crystal, space group, system, method, remark, formation energy [eV per atom], experimental value
rhombohedral KAsS₂, #148, -, r2SCAN+rVV10, -, -0.7, -
rhombohedral VFe₂Ni, #166, -, r2SCAN, -, 0.0, -
triclinic ScBiS₃, #2, "P1̄ ordering, 58% unlike pairs", PET-OMat-S (machine-learned potential), -, -1.1, -
TiMo2Se2S4, P3m1, -, r2SCAN+rVV10, -, -1.0, -
tetragonal Mg₅Al₂Sn, #140, -, r2SCAN, -, 0.0, -
monoclinic C₁₀H₁₈OS₄, #4, -, r2SCAN+rVV10, -, -0.1, -
orthorhombic CaLaSi₂, #63, -, HSE06, -, -0.7, -
trigonal NaBiHgF₆, #143, -, r2SCAN, -, -2.4, -
orthorhombic CrPd₃Cu₂, #65, -, r2SCAN, -, -0.1, -
tetragonal aluminium antimonide, #136, -, r2SCAN+rVV10, -, -0.2, "AlSb (zincblende, F-43m): formation enthalpy = -50.4 kJ/mol (298.15 K)"
cubic NaCaSb, #216, -, PBEsol, -, -0.8, -
monoclinic Ru₂Zn₆Ge, #12, -, r2SCAN, -, -0.1, -
tetragonal Pt₉Zn₂Sb, #123, -, r2SCAN, -, -0.3, -
orthorhombic BaTi₂F₁₁, #46, -, r2SCAN, -, -3.5, -
tetragonal Sr₃FeRhO₇, #107, -, r2SCAN+U, -, -2.3, -
trigonal Sr₃Mg₂Cu₂P₄, #164, -, r2SCAN, -, -1.0, -
rhombohedral K₁₀Zn₄Ge₄Se₃S₁₄, #160, -, HSE06, -, -1.1, -
Pa2Se2S, R-3m, -, r2SCAN+rVV10, -, -1.7, -
orthorhombic Pu₂Pt₃Si₅, #72, -, r2SCAN, -, -0.9, -
Nb4VW3Al4, P2/m, -, r2SCAN, -, -0.2, -
hexagonal Y₅Pb₃, #193, -, PBEsol, -, -0.7, formation enthalpy = -519 kJ/mol (by direct synthesis calorimetry)
monoclinic Ra₂CmF₈, #12, -, r2SCAN, -, -3.8, -
Ti3Mn, Immm, -, RPA@r2SCAN, -, -0.1, -
Ta2NbB2, P4/mbm, -, r2SCAN, -, -0.7, -
monoclinic Sr₂BiSbO₆, #12, -, BLYP, doubtful: it includes the strain energy of another functional's geometry, -2.0, -
orthorhombic ZnAl₂TaS₆, #74, -, r2SCAN+rVV10, -, -1.2, -
HfTi2GeO8, P2/m, -, N12, -, -2.8, -
monoclinic TlScCl₄, #13, -, r2SCAN+rVV10, -, -2.1, -
LaFeIrSi2, I-4m2, -, PET-OMat-S (machine-learned potential), -, -0.8, -
tetragonal Ba₂Ca₂Bi₂S, #139, -, r2SCAN+rVV10, -, -1.6, -
orthorhombic Np₃ZrP₄, #65, -, r2SCAN, -, -1.6, -
monoclinic NaAuS₂, #14, -, r2SCAN, -, -0.6, -